Within r2SCAN+D3(BJ), VS2 (P63/mmc) (on the lattice of NbS2) is found to have a softest optical mode frequency at q = 0 (negative if unstable) of 15.57 cm^-1. Within DFT-PBEsol, HfFe5 (#216) (uniaxial [110] strain of +1.2%) is found to have a softest optical mode frequency at q = 0 (negative if unstable) of 161.9 cm^-1. Within r2SCAN+rVV10, hexagonal molybdenum ditelluride is found to have a softest optical mode frequency at q = 0 (negative if unstable) of 23.73 cm^-1, a mean phonon thermal conductivity κph at a temperature of 300 K of 18.77 W/m·K, a lattice thermal conductivity perpendicular to the c axis at 300 K of 26.90 W/m·K and a κl,avg (300 K, no isotope scattering) of 20.10 W/m·K. Experimentally, it has a thermal conductivity of 2.5 W/(m K) (single crystal, along c, 300 K, TDTR) and a thermal conductivity of 19 W/(m K) (single crystal, in the basal plane, 300 K, beam-offset TDTR). Pt2Si (P-62m) was studied in DFT (r2SCAN), where its softest optical mode frequency at q = 0 (negative if unstable) equals -44.63 cm^-1. Within DFT (r2SCAN), TiZr2N (Immm) (on the lattice of HfZr2N) is found to have a softest optical mode frequency at q = 0 (negative if unstable) of 156.8 cm^-1. NiGaSn (#216) was studied in SevenNet-l3i5 (machine-learned potential), where its softest optical mode frequency at q = 0 (negative if unstable) equals 125.5 cm^-1. Within DFT-PBEsol, TiNbTaN3 (Cm) is found to have a softest optical mode frequency at q = 0 (negative if unstable) of 190.0 cm^-1, an e-ph coupling constant of 0.291 and an electronic mean free path at T = 300 K of 5.230 nm. Experiment gives TiNbTaN3 (alloy, Fm-3m) an electron–phonon coupling constant of 0.61 (by McMillan's formula, McMillan formula from Tc and calorimetric Debye temperature). Within DFT-PBEsol, YZrF6 (#225) (uniaxial [110] strain of +1%) is found to have a softest optical mode frequency at q = 0 (negative if unstable) of 58.77 cm^-1. MgRuPdIn (#216) was studied in DFT (r2SCAN), where its softest optical mode frequency at q = 0 (negative if unstable) equals 158.3 cm^-1. Within PET-MAD-S 1.6+D3(BJ) (machine-learned potential), Mg6S5 (#12) is found to have a softest optical mode frequency at q = 0 (negative if unstable) of 102.1 cm^-1, a mean phonon thermal conductivity κph at a temperature of 300 K of 3.549 W/m·K and a κl,avg (300 K, no isotope scattering) of 3.585 W/m·K. Within r2SCAN+D3(BJ), CaZn2TeO6 (#146) is found to have a softest optical mode frequency at q = 0 (negative if unstable) of 95.84 cm^-1, an ε∞ (isotropic average) of 3.804, a directionally averaged long-wavelength refractive index of 1.950 and a linear birefringence (e-ray index minus o-ray index) of -0.041. MoIr3 (P63/mmc) (+2.4% biaxial strain in the (11-20) plane, other dimensions held) was studied in DFT (r2SCAN), where its softest optical mode frequency at q = 0 (negative if unstable) equals 90.04 cm^-1. Within DFT-PBEsol, Hf2Zr2CN3 (#99) is found to have a softest optical mode frequency at q = 0 (negative if unstable) of 115.6 cm^-1, a phonon contribution to the basal-plane electrical resistivity at 300 K of 14.08 μΩ·cm, a phonon-limited resistivity along the c axis at 300 K of 20.75 μΩ·cm, an e-ph coupling constant of 0.629 and an electronic mean free path at T = 300 K of 6.007 nm. zinc oxide (ZnO) (under biaxial strain of -1% in the (10-10) plane) was studied in hybrid DFT (HSE06), where its softest optical mode frequency at q = 0 (negative if unstable) equals 97.56 cm^-1. Pt7Ni (#225) (under biaxial strain of -1% in the (001) plane) was studied in DFT (r2SCAN), where its softest optical mode frequency at q = 0 (negative if unstable) equals 76.86 cm^-1. chalcopyrite zinc tin antimonide was studied in DFT-PBEsol, where its softest optical mode frequency at q = 0 (negative if unstable) equals 43.25 cm^-1, its mean phonon thermal conductivity κph at a temperature of 300 K equals 10.30 W/m·K, its lattice thermal conductivity perpendicular to the c axis at 300 K equals 10.32 W/m·K, its κL,c(300 K) equals 10.25 W/m·K and its κl,avg (300 K, no isotope scattering) equals 10.49 W/m·K. In experiments on ZnSnSb2 (I-42d), the thermal conductivity is 4.1 W/(m K) (polycrystal, 85% dense, 295 K, less the electrons' part, laser flash). Within MACE-MPA-0 (machine-learned potential), Nb2Ru3 (#139) is found to have a softest optical mode frequency at q = 0 (negative if unstable) of 65.79 cm^-1. Within MACE-MPA-0 (machine-learned potential), Sr6S5Se (C2/m) (+2.25% biaxial strain in the (001) plane) is found to have a softest optical mode frequency at q = 0 (negative if unstable) of 83.04 cm^-1. NiAs-type IrSn (+1.5% biaxial (11-20) strain at constant perpendicular cell length) was studied in hybrid DFT (HSE06), where its softest optical mode frequency at q = 0 (negative if unstable) equals 97.79 cm^-1. Within DFT (r2SCAN), In3Ga2As5 (R3m) is found to have a softest optical mode frequency at q = 0 (negative if unstable) of 34.88 cm^-1. CuAu-ordered copper indium sulfide (#115) was studied in DFT (r2SCAN), where its softest optical mode frequency at q = 0 (negative if unstable) equals 66.32 cm^-1. Within DFT-PBEsol, Ca2AuGa3 (#8) is found to have a softest optical mode frequency at q = 0 (negative if unstable) of 71.66 cm^-1. Within rVV10, MgCdSeS (Pmm2) is found to have a softest optical mode frequency at q = 0 (negative if unstable) of 36.04 cm^-1. Cs2Li4BiSb (Pmm2) was studied in DFT (r2SCAN), where its softest optical mode frequency at q = 0 (negative if unstable) equals 31.63 cm^-1. Within optB88-vdW, NbCo2Ti (#225) is found to have a softest optical mode frequency at q = 0 (negative if unstable) of 171.5 cm^-1. Within DFT-PBEsol, TaIrRhZn (I-4m2) is found to have a softest optical mode frequency at q = 0 (negative if unstable) of 133.9 cm^-1, a phonon contribution to the basal-plane electrical resistivity at 300 K of 27.92 μΩ·cm, a phonon-limited resistivity along the c axis at 300 K of 4.712 μΩ·cm, an e-ph coupling constant of 0.240 and an electronic mean free path at T = 300 K of 13.70 nm. Within BEEF-vdW, Pt7Zn (#225) is found to have a softest optical mode frequency at q = 0 (negative if unstable) of 67.15 cm^-1. Cu3Co4Ge2 (P-3m1) was studied in DFT-PBEsol, where its softest optical mode frequency at q = 0 (negative if unstable) equals 96.76 cm^-1. Within DFT-PBEsol, GeSi6C (#160) (+2.4% strain along [1-100], no Poisson relaxation) is found to have a softest optical mode frequency at q = 0 (negative if unstable) of 83.73 cm^-1. MgBeGe2As4 (I-4) was studied in DFT-PBEsol, where its softest optical mode frequency at q = 0 (negative if unstable) equals 74.03 cm^-1. CoIrSi4 (#166) was studied in PET-OMat-S (machine-learned potential), where its softest optical mode frequency at q = 0 (negative if unstable) equals 102.2 cm^-1. Within hybrid DFT (HSE06), ilmenite-type MnNiO3 (R-3) (-3% biaxial strain in the (0001) plane) is found to have a softest optical mode frequency at q = 0 (negative if unstable) of 201.3 cm^-1.